compound, space group, system, method, remark, average volume per atom [Å³/atom], experiment
perovskite CaMoO₃, -, -, r2SCAN meta-GGA, -, 12, volume 11.84 Å³/atom (diffraction)
vacancy-ordered double perovskite Cs2WCl6, Fm-3m, -, r2SCAN+U+rVV10, -, 30, "volume 29.87 Å³/atom (293 K, diffraction)"
Ba2RuOF6, Cc, -, r2SCAN meta-GGA, -, 16, -
MoReS3Se, P2/m, -, r2SCAN+D3(BJ), -, 18, -
Ni2 Re1 Ti3, P4/mmm, -, HSE06 hybrid DFT, -, 14, -
antiperovskite Mn3HgN, Pm-3m, -, r2SCAN meta-GGA, not the ground state, 13, -
Ir3 O8 Sr2, C2/m, -, r2SCAN meta-GGA, -, 14, -
PbNiF6, R-3, -, r2SCAN+U, -, 13, volume 13.71 Å³/atom (diffraction)
ordered Mg₀.₅Zn₀.₅MoP₂, P3̄m1, -, GGA-PBEsol, -, 16, -
Bi1 Na1 Se2, R3̄m, -, BEEF-vdW, -, 28, -
Nb4 Si4 Ta1 Ti3, C2/m, -, PET-OMat-S (machine-learned potential), -, 16, -
As2 Nb2 V3, C2/m, -, r2SCAN meta-GGA, -, 15, -
Fe3Co5, R-3m, -, r2SCAN meta-GGA, -, 11, -
Ba7 Nb16 O48 Pb1, Fmm2, -, r2SCANh, -, 14, -
CdCl₂ (cadmium chloride), R3̄m, -, r2SCAN+rVV10, -, 25, volume 24.94 Å³/atom (diffraction)
rutile germania, P4₂/mnm, -, r2SCAN meta-GGA, -, 9, volume 9.22 Å³/atom (diffraction)
Nb3Mo2Pd, P4/mmm, -, r2SCAN meta-GGA, -, 17, -
Au1 Ca1 Sb1, P6₃mc, +2.4% uniaxial strain along [1-100], GGA-PBEsol, -, 24, unstrained Au1 Ca1 Sb1 (P63/mmc): volume 23.85 Å³/atom (diffraction)
La2 P1 Pt8, Amm2, -, GGA-PBEsol, -, 18, -
ordered BaAg₂Sn₀.₅Ge₁.₅, P4̄m2, -, r2SCAN meta-GGA, -, 24, -
RbIBr₂ (rubidium dibromoiodide), R3̄m, -, PET-MAD-S 1.6 (machine-learned potential), -, 38, -
Ir1 Na2 O6 Tl2, C2/m, -, r2SCAN meta-GGA, -, 14, -
N9 Sc1 Ti9, P1̄, -, r2SCAN meta-GGA, -, 10, -
Al1 Cr1 O3, R3̄, -, r2SCAN+U, -, 9, -